[r2SCAN] Mg3InGaO6 [R3m]: magnesium phonon band centre = 353 cm-1, indium phonon band centre = 172 cm-1, gallium phonon band centre = 254 cm-1, oxygen phonon band centre = 452 cm-1
[r2SCAN] tetragonal RhTaO4 [I41md, tetragonal], at 600 K: force from third-order IFCs as % of that from second-order IFCs at classical thermal displacements = 20, percentage contribution of four-phonon processes to the scattering of heat-carrying phonons = 9, 100 × κC/(κP + κC) = 8
[r²SCAN with HSE06 band edges] cubic GaAl3N4 [P-43m, cubic], missing aluminum atom: unpaired-electron count n_unp at a net charge of -2 = 1, unpaired-electron count n_unp at a net charge of -3 = 0.00
[r2SCAN] tetragonal La2ZrN2Te2 [I4/mmm, tetragonal]: 2p-projected electron count per N site in the occupied bands = 4.1, mean energy of the filled nitrogen 2p states measured from the valence band edge = -2.61 eV, 5s-projected electron count per Te site in the occupied bands = 1.7, mean energy of the filled tellurium 5s states measured from the valence band edge = -10.62 eV, 5p-projected electron count per Te site in the occupied bands = 4.5, mean energy of the filled tellurium 5p states measured from the valence band edge = -2.19 eV
[r²SCAN+rVV10] triclinic C14H18N6 [P-1, triclinic]: atomic volume = 8.0 Å^3/atom [observed: volume 8.11 Å³/atom (294 K, diffraction)]
[r2SCAN] triclinic Y17CrZr6O36 [P1, triclinic] (remark: the magnetic order is undecided): max. atomic moment = 3.14 Bohr magnetons, magnetization = 0.04 T, energy gain of the FM state over the most stable alternative spin configuration = 0.0 meV per magnetic atom
[r²SCAN+U shifted to the HSE06 gap] Li2Mn(AsO4)(CO3) [P21/m]: principal refractive index at 589 nm (14° from a) = 1.68, refractive index for 589 nm light polarised parallel to the b-axis = 1.79, n at 589 nm along the indicatrix axis 16° from the crystallographic c axis = 1.87
[PET-MAD-S 1.6 (machine-learned potential)] orthorhombic NbCu2CoAl2 [Pmma, orthorhombic], +2% uniaxial strain along [010]: atomic volume = 13.1 Å^3/atom
[r²SCAN+rVV10 shifted to the HSE06 gap] monoclinic KTb(C2O4)(SO4)·H2O [P21/c, monoclinic]: principal refractive index at 589 nm (4° from a) = 1.64, refractive index for 589 nm light polarised parallel to the b-axis = 1.66, refractive index at 589 nm for light polarized nearly perpendicular to the ab plane = 1.68
[SevenNet-l3i5 (machine-learned potential)] tetragonal Ti2FeIr2PdAl2 [P-4m2, tetragonal], -1% biaxial strain in the (001) plane: frequency of the lowest Γ-point optical mode (negative values denote imaginary frequencies) = 39.05 cm-1
[r2SCAN] hexagonal Y3CuSnSe7 [P63, hexagonal]: electron DOS effective mass = 0.97 m0, effective density of states at the conduction band edge at 300 K = 2.4e+19 cm⁻³, gap to the next-higher conduction band = 0.43 eV, valence-band hole effective mass = 1.0 m0, hole density-of-states effective mass = 1.7 m0, valence-band effective DOS at 300 K = 5.4e+19 cm⁻³
[r²SCAN+rVV10] trigonal RbSrInBr6 [P-31c, trigonal]: mean energy of the filled bromine 4p states measured from the valence band edge = -0.89 eV
[PBEsol] WO3 [Pbcn] (remark: without LO-TO splitting): highest-frequency Γ mode without LO–TO splitting = 1063 cm-1
[r²SCAN+rVV10] orthorhombic K2Ag2ZrSe4 [C222, orthorhombic]: me* = 0.44 m0
[PBEsol] alpha-NaFeO2-type SrHfN2 [R-3m, rhombohedral], -2% biaxial strain in the (0001) plane (remark: doubtful: the gap is so narrow that the bands may be crossed or inverted): theoretical direct gap Eg,dir = 0.729 eV
[GW (G0W0@HSE06)] rocksalt BN: theoretical direct gap Eg,dir = 7.417 eV [observed: BN (hexagonal (h-BN), P63/mmc): smallest direct gap 6.45 eV (film, doped, 300 K, photocurrent excitation spectroscopy)]
[r2SCAN] monoclinic Sr2LaIrO6 [P21/c, monoclinic]: avg. Bader vol. (Sr) = 16.9 Å³, avg. Bader vol. (La) = 17.8 Å³, avg. Bader vol. (Ir) = 11.3 Å³, avg. Bader vol. (O) = 14.0 Å³
[r²SCAN+U] Li4Mn3Sn5O16 [Cm]: Weiss temperature θW = -56 K
[PBEsol] trigonal TaW4MoN6 [P3m1, trigonal]: average DOS within approximately ±0.4 eV of the Fermi level = 0.663 states/eV per atom
[HSE06] triclinic Zn4Si3GeO12 [P-1, triclinic]: a = 4.857 Å, b lattice parameter = 4.956 Å, cell parameter along the c axis = 7.070 Å, mass per unit volume = 5.956 g/cc, nearest-neighbor distance averaged over all atoms = 1.834 Å, shortest O–neighbor distance in the first coordination shell = 1.760 Å
[r2SCAN] monoclinic Ca2Mg3Cu4 [C2/m, monoclinic]: bare Drude plasma energy = 5.11 eV, smallest principal Drude plasma energy ħω_p = 4.35 eV, lowest plasmon energy = 10.73 eV, negative of the ratio of the real to the imaginary part of the permittivity at 633 nm = 1.6, solar absorptance at zero transmittance = 24 %, visible light transmittance of a 10 nm film = 39 %
[HSE06 with spin–orbit coupling] AgGaTeS [Cc]: intrinsic Seebeck coefficient at 900 K with DOS scattering = -880 μV/K
[r²SCAN+rVV10] monoclinic NH4SCN [P21/c, monoclinic]: 3p-projected electron count per S site in the occupied bands = 4.4, mean energy of the filled sulfur 3p states measured from the valence band edge = -1.83 eV
[r2SCAN] Tl6SI4 [P4/mnc], Cd substituting for Tl (site 1 of 2), 1 in 24: substitution energy = 1.15 eV